Calculations on Ta2W4Ru intermetallic (space group #166) with PET-OMat-S (machine-learned potential) (remark: without LO-TO splitting) yield a highest Γ-point phonon frequency of 189 1/cm.
Calculations on Ti3CAs (space group #63) with DFT (r2SCAN) yield an absorption cross section per unit volume of a small sphere in water from 400 to 700 nm of 15 μm²/μm³ and an absorption cross section per unit volume of a small sphere in water from 700 to 1350 nm of 5.0 μm²/μm³.
Calculations on amorphous Ni0.76Si0.24 with DFT (r2SCAN) (remark: a learned potential made the glass) yield a mass density (ρ) of 7.880 g/cm^3, a mean coordination number (MCN) of 12.04, an average bond length d_avg of 2.464 Å and a formation energy of -0.308 eV per atom.
With hybrid DFT (HSE06), we obtain for SrRuAl2 (space group Cmcm) (on the lattice of SrNiAl2) a theoretical Eg of 0.0 eV.
With DFT (PBEsol), we obtain for CuGaSiTe4 (space group #82) (constrained to the CuInSiTe4 lattice) a θD from the mean sound velocity of 196.6 K.
Calculations on the lanthanum boride LaB4 (space group #127) with DFT (r2SCAN) yield a mean atomic volume of 11 A^3/atom. As measured, it has a volume of 11.21 Å³/atom (diffraction).
With r2SCAN + spin-orbit coupling, we obtain for LaInSe2 (space group R-3m) a r2SCAN gap with SOC of 1.26 eV.
With DFT (r2SCAN), we obtain for La8Zn2Sn intermetallic (space group #12) a shear modulus of elasticity of 15.1 GPa, an elastic modulus (E) of 39.9 GPa, a Poisson's ratio σ of 0.33, a calculated density of 6.51 g/cm^3, a bulk modulus (K) of 37.7 GPa and a universal elastic anisotropy (AU) of 0.72.
With DFT (r2SCAN), we obtain for recoil-free γ-ray resonance absorption by tin-119 in MgAgAs-type HoAuSn a Sn isomer shift relative to CaSnO3 or SnO2 of 1.72 mm/s and a tin quadrupole splitting Δ of 0.00 mm/s.
Calculations on the rubidium sodium manganese chloride RbNaMnCl6 (space group #149) with r2SCAN+U+rVV10 shifted to the HSE06 gap yield a static index of refraction (electronic only) of 1.82, an electronic dielectric constant of 3.30, a n at 589 nm of 1.97, a long-wavelength refractive-index anisotropy of 0.010, a birefringence at a wavelength of 589 nm of 0.022 and a lowest photon energy with direct absorption coefficient α_dir ≥ 1 μm⁻¹ of 2.49 eV.
With DFT (r2SCAN), we obtain for SrCl2·H2O (space group #62) a convex hull distance ΔE_hull of 0.0 meV atom⁻¹, an atomisation energy per atom of 3.95 eV per atom and a calculated density of 2.92 g/cm^3.
With DFT (r2SCAN), we obtain for TmRhAl intermetallic (space group #62) a spectral width of the hyperbolic regime of 0.00 eV and an average interband dielectric loss factor ε″ over the 800–2500 nm band of 37.
Calculations on a 2D sheet of Nb2Sn3S6Se4 (space group #8) (2-layer slab) with DFT (LDA) (remark: doubtful) yield a workfunction of 5.7 eV.
Calculations on K on Ba's site in perovskite BaZrS3 (space group Pnma) (in the growth that favours it most) with r2SCAN+rVV10 with HSE06 band edges (remark: further charges may be stable) yield a formation energy E_f of the defect with charge +1 for a Fermi level at the top of the valence band of 0.69 eV and a formation energy E_f of the defect with charge -1 for a Fermi level at the top of the valence band of 1.48 eV.
With DFT (r2SCAN), we obtain for LiSr3NbO6 (space group R-3c) a maximum polar-mode LO frequency ωLO of 686 1/cm.
Calculations on monoclinic Rb2KYF6 with DFT (r2SCAN) yield an αe of 5.87, an αh of 36.0 and an average ħω_LO of 32 meV.